{"compound": "thortveitite-type Sc2Si2O7", "method": "r2SCAN", "direction-averaged CLTE at 300 K (full QHA with r2SCAN) [ppm/K]": 2.6, "proportion of the positive part of the thermal expansion coefficient α at 300 K cancelled by phonons with Grüneisen parameter γ < 0, from the r2SCAN functional [%]": 28, "experimental value": "linear thermal expansion coefficient 5.4 10⁻⁶/K (polycrystal, 295 to 1523 K, dilatometry up to 1250 °C)"}